Crystal, Symmetry, System, experiment, Method, Result
Y2PdAu, P4/mmm, -, -, DFT-r2SCAN, formation energy relative to the convex hull 48 meV per atom; atomization energy per atom 4.84 eV atom⁻¹; N(EF) 0.65 per eV per atom; bare Sommerfeld coefficient 6.16 mJ/(mol K²); mass density 8.98 g/cm^3; formation energy with SOC -0.910 eV atom⁻¹
Cd3TeS2, Fdd2, -, -, r2SCAN+rVV10, Cv (T = 50 K) 61.2 J/(mol K); Cv (T = 100 K) 101.4 J/(mol K); Cv (T = 200 K) 132.6 J/(mol K); Cv (T = 298 K) 141.6 J/(mol K); Cv (T = 600 K) 147.6 J/(mol K); Cv (T = 1000 K) 148.8 J/(mol K)
Y₅NiIn₂, No. 55, -, -, DFT-r2SCAN, formation energy relative to the convex hull 52 meV per atom; atomization energy per atom 4.18 eV atom⁻¹; N(EF) 0.75 per eV per atom; bare Sommerfeld coefficient 14.16 mJ/(mol K²); mass density 5.68 g/cm^3
RbAg₇Br₁₂, No. 204, -, -, r2SCAN+rVV10, formation energy relative to the convex hull 13 meV per atom; atomization energy per atom 2.57 eV atom⁻¹; N(EF) 0.82 per eV per atom; bare Sommerfeld coefficient 38.6 mJ/(mol K²); mass density 5.58 g/cm^3
Ti3Ge, I-4, -, -, DFT-r2SCAN, vibrational contribution to the entropy at 50 K 6.4 J/(mol K); vibrational contribution to the entropy at 100 K 29.6 J/(mol K); vibrational contribution to the entropy at 200 K 78.0 J/(mol K); vibrational contribution to the entropy at 298 K 113.2 J/(mol K); vibrational contribution to the entropy at 600 K 180.0 J/(mol K); vibrational contribution to the entropy at 1000 K 230.0 J/(mol K)
NiIrPt₂, No. 65, -, -, DFT-r2SCAN, formation energy relative to the convex hull 46 meV per atom; atomization energy per atom 5.83 eV atom⁻¹; N(EF) 0.75 per eV per atom; bare Sommerfeld coefficient 7.04 mJ/(mol K²); mass density 18.89 g/cm^3; formation energy with SOC -0.045 eV atom⁻¹
δ-Al₃Ni₂(112̄0) surface, No. 164, 4.0 Å film, -, PBEsol+DMFT, linear specific heat coefficient γ 10.950 mJ/(mol K²)
Ba₃SrSb₂O₉, No. 2, -, -, DFT-r2SCAN, Cv (T = 50 K) 84 J/(mol K); Cv (T = 100 K) 165 J/(mol K); Cv (T = 200 K) 258 J/(mol K); Cv (T = 298 K) 306 J/(mol K); Cv (T = 600 K) 352 J/(mol K); Cv (T = 1000 K) 366 J/(mol K)
Ni₆SnSb, No. 187, -, -, PBEsol+DMFT, linear specific heat coefficient γ 16.720 mJ/(mol K²)
V₂GaO₆, No. 12, -, -, PBEsol+DMFT, linear specific heat coefficient γ 28.089 mJ/(mol K²)
dititanium nitride (Ti2N), No. 164, +3.6% shear strain between [11-20] and [1-100], -, PBEsol+DMFT, linear specific heat coefficient γ 10.509 mJ/(mol K²)
cubic perovskite BaRuO3, Pm-3m, -, -, DFT-r2SCAN, formation energy relative to the convex hull 32 meV per atom; atomization energy per atom 5.39 eV atom⁻¹; N(EF) 0.24 per eV per atom; bare Sommerfeld coefficient 2.90 mJ/(mol K²); mass density 7.32 g/cm^3
Ti₂Au₃(100) surface, No. 129, 6.7 Å film, -, PBEsol+DMFT, linear specific heat coefficient γ 22.240 mJ/(mol K²)
CaY₂Pt₃, No. 123, -, -, DFT-r2SCAN, formation energy relative to the convex hull 39 meV per atom; atomization energy per atom 5.75 eV atom⁻¹; N(EF) 0.46 per eV per atom; bare Sommerfeld coefficient 6.54 mJ/(mol K²); mass density 10.5 g/cm^3; formation energy with SOC -1.143 eV atom⁻¹
CoAl2Cl8, C2/c, -, -, r2SCAN+U+rVV10, Cv (T = 50 K) 84 J/(mol K); Cv (T = 100 K) 156 J/(mol K); Cv (T = 200 K) 220 J/(mol K); Cv (T = 298 K) 244 J/(mol K); Cv (T = 600 K) 266 J/(mol K); Cv (T = 1000 K) 272 J/(mol K)
yttrium hexaboride (YB6), No. 221, -, "Sommerfeld coefficient = 4.06 mJ/(mol K²) (from 1.2 to 7.5 K, from the normal state's heat capacity, on a single crystal), density = 3.71 g/cm³ (nominal MB6, borothermal reduction, pycnometry)", DFT-r2SCAN, formation energy relative to the convex hull 13 meV per atom; atomization energy per atom 6.36 eV atom⁻¹; N(EF) 0.11 per eV per atom; bare Sommerfeld coefficient 1.89 mJ/(mol K²); mass density 3.73 g/cm^3
HfTiCo₂Ir₂Ga₂, No. 115, -, -, DFT-r2SCAN, formation energy relative to the convex hull 0.0 meV per atom; atomization energy per atom 5.76 eV atom⁻¹; N(EF) 0.30 per eV per atom; bare Sommerfeld coefficient 5.60 mJ/(mol K²); mass density 12.7 g/cm^3; formation energy with SOC -0.704 eV atom⁻¹
Zr₄NiGe, No. 124, at 6 GPa, -, PBEsol+DMFT, linear specific heat coefficient γ 14.646 mJ/(mol K²)
AgCu₃Pd₄O₁₂, No. 204, -, -, DFT-r2SCAN, formation energy relative to the convex hull 58 meV per atom; atomization energy per atom 3.74 eV atom⁻¹; N(EF) 0.33 per eV per atom; bare Sommerfeld coefficient 15.6 mJ/(mol K²); mass density 7.38 g/cm^3
Dy2CdGe2, P4/mbm, -, -, DFT-r2SCAN, formation energy relative to the convex hull 0.0 meV per atom; N(EF) 0.28 per eV per atom; bare Sommerfeld coefficient 3.30 mJ/(mol K²); mass density 8.75 g/cm^3
HfMnSi, No. 62, -, -, DFT-r2SCAN, Cv (T = 50 K) 13.8 J/(mol K); Cv (T = 100 K) 36.6 J/(mol K); Cv (T = 200 K) 59.1 J/(mol K); Cv (T = 298 K) 66.9 J/(mol K); Cv (T = 600 K) 72.6 J/(mol K); Cv (T = 1000 K) 74.1 J/(mol K)
Pd3GaSb, P21/m, -, -, DFT-r2SCAN, formation energy relative to the convex hull 91 meV per atom; atomization energy per atom 4.00 eV atom⁻¹; N(EF) 0.31 per eV per atom; bare Sommerfeld coefficient 3.65 mJ/(mol K²); mass density 9.69 g/cm^3; formation energy with SOC -0.461 eV atom⁻¹
PdAgAl2, P4/mmm, -, -, DFT-r2SCAN, formation energy relative to the convex hull 84 meV per atom; atomization energy per atom 3.98 eV atom⁻¹; N(EF) 0.20 per eV per atom; bare Sommerfeld coefficient 1.88 mJ/(mol K²); mass density 7.42 g/cm^3
Ba₃CaSn₂, No. 72, -, -, DFT-r2SCAN, vibrational contribution to the entropy at 50 K 68.4 J/(mol K); vibrational contribution to the entropy at 100 K 147.0 J/(mol K); vibrational contribution to the entropy at 200 K 243.0 J/(mol K); vibrational contribution to the entropy at 298 K 301.2 J/(mol K); vibrational contribution to the entropy at 600 K 405.0 J/(mol K); vibrational contribution to the entropy at 1000 K 481.2 J/(mol K)
CaNi₂InZn₂, No. 164, -, -, PBEsol+DMFT, linear specific heat coefficient γ 7.212 mJ/(mol K²)
ZrTiN₂, No. 166, -, -, PBEsol+DMFT, linear specific heat coefficient γ 4.112 mJ/(mol K²)
Ti₂SnGeO₈, No. 65, -, -, DFT-PBEsol, direction-averaged optical dielectric constant 5.880; average linear CTE at 300 K 6.121 ×10⁻⁶ K⁻¹; Grüneisen constant γ at 300 K 1.336; Cp at 300 K 222.7 J/(mol K); S(298.15 K) 193.6 J/(mol K)
Cs₅Bi₂Te₅, No. 12, -, -, r2SCAN+rVV10, formation energy relative to the convex hull 78 meV per atom; atomization energy per atom 2.67 eV atom⁻¹; N(EF) 0.07 per eV per atom; bare Sommerfeld coefficient 2.2 mJ/(mol K²); mass density 4.97 g/cm^3; formation energy with SOC -0.871 eV atom⁻¹
Mn₄Ni₁₅Zn, No. 123, -, -, DFT-r2SCAN, formation energy relative to the convex hull 5 meV per atom; atomization energy per atom 4.39 eV atom⁻¹; N(EF) 0.51 per eV per atom; bare Sommerfeld coefficient 24.0 mJ/(mol K²); mass density 8.69 g/cm^3
Zr₄TiTaN₆, No. 38, +1% biaxial strain in the (100) plane, -, PBEsol+DMFT, linear specific heat coefficient γ 9.79 mJ/(mol K²)
Ba₅InGa₅, No. 187, -, -, DFT-r2SCAN, formation energy relative to the convex hull 14 meV per atom; atomization energy per atom 2.95 eV atom⁻¹; N(EF) 0.51 per eV per atom; bare Sommerfeld coefficient 13.2 mJ/(mol K²); mass density 5.37 g/cm^3
WVN, P2/m, -, -, PBEsol+DMFT, linear specific heat coefficient γ 3.801 mJ/(mol K²)